With HSE06, we obtain for rhombohedral Al6As3GaP4 (space group R3m, #160) (+1.6% biaxial strain in (0001), no Poisson relaxation) a mean NN distance of 2.409 Å, a shortest bond length from As to its first coordination sphere of 2.453 Å and a longest As–X distance (X = first-shell neighbor) of 2.469 Å. Calculations on orthorhombic Al2BiK (space group Cmcm, #63) (spin polarization neglected) with r²SCAN yield an average volume per atom of 29.3 Å³ per atom. Calculations on tetragonal CuNi4Zn5 (space group P4/mmm, #123) with r²SCAN yield a 3d-projected local density of states at the Fermi level per eV per nickel atom of 0.40, a 3d-projected local density of states at the Fermi level per eV per copper atom of 0.078 and a 3d-projected local density of states at the Fermi level per eV per zinc atom of 0.010. Calculations on orthorhombic FeKO2 (space group Pbca, #61) with HSEsol yield a spin moment of iron of 3.68 μB. In experiments on it, the ordered moment is 3.91 μB (for Fe, neutron powder diffraction). Calculations on rhombohedral F6TaTl (space group R-3m, #166) with rVV10 yield a ΔEf of -3.08 eV per atom. With HSEsol, we obtain for ZnWO4 (space group P2/c) a Debye characteristic temperature of 411 K. With r²SCAN+rVV10, we obtain for trigonal Ba3SSe2 (space group P-3m1, #164) (at 300 kelvin) a κph of 5.5 W m-1 K-1, an isotopically pure lattice thermal conductivity of 5.6 W m-1 K-1, a phonon thermal conductivity for a grain size of 100 nm of 3.7 W m-1 K-1, a lattice thermal diffusivity αL of 4.8 mm²/s, a volumetric heat capacity at constant volume of 1.16 MJ/(m³ K) and a heat-capacity-weighted relative anharmonic linewidth (% of phonon frequency) of 1.4. Calculations on rhombohedral Al2Zn3 (space group R-3m, #166) with r²SCAN yield a dip position in the reflection spectrum of 670 nm and a dip reflectivity R_dip of 83 %. With HSE06, we obtain for orthorhombic Cu2Sr2Zn (space group Immm, #71) (remark: doubtful: it includes the strain energy of another functional's geometry) a ΔEf of -0.08 eV per atom. With r²SCAN, we obtain for Tutton salt K2Zn(SeO4)2·6H2O an electron DOS effective mass of 0.60 m_0, an effective DOS Nc (T = 300 K) of 1.2e+19 cm^-3, an energy difference between the first and second conduction bands of 0.62 eV, a mh of 9.0 m_0, a hole DOS mass mdh of 6.9 m_0 and an effective density of states at the valence band edge at 300 K of 4.6e+20 cm^-3. Calculations on trigonal As2CdO6 (space group P-31m, #162) (at 600 kelvin) with r²SCAN yield a wavenumber below which modes carry 50% of the heat in a polycrystal with 100 nm grains of 123 cm-1 and a wavenumber below which modes carry 90% of the heat in a polycrystal with 100 nm grains of 413 cm-1. With HISS, we obtain for rhombohedral Al4Cu (space group R-3m, #166) a lowest zone-centre optic mode frequency (negative when imaginary) of 98.19 cm-1. Calculations on rhombohedral Ga6GePd8Sn (space group R3, #146) (+1% equibiaxial strain in (0001)) with PBEsol yield an average volume per atom of 15.2 Å³ per atom. Calculations on hexagonal CuMg3RhY3Zn (space group P-6, #174) with r²SCAN yield a Tc assuming an effective Coulomb repulsion μ* of 0.10 of 0.99 K and a Tc assuming an effective Coulomb repulsion μ* of 0.16 of 0.22 K. Calculations on trigonal AsBaF6Na (space group P312, #149) with r²SCAN + spin-orbit coupling yield a band gap Eg including spin-orbit coupling (r2SCAN) of 4.92 eV. Calculations on orthorhombic F3NbO (space group P2_12_12_1, #19) with r²SCAN yield an average volume per atom of 13.3 Å³ per atom.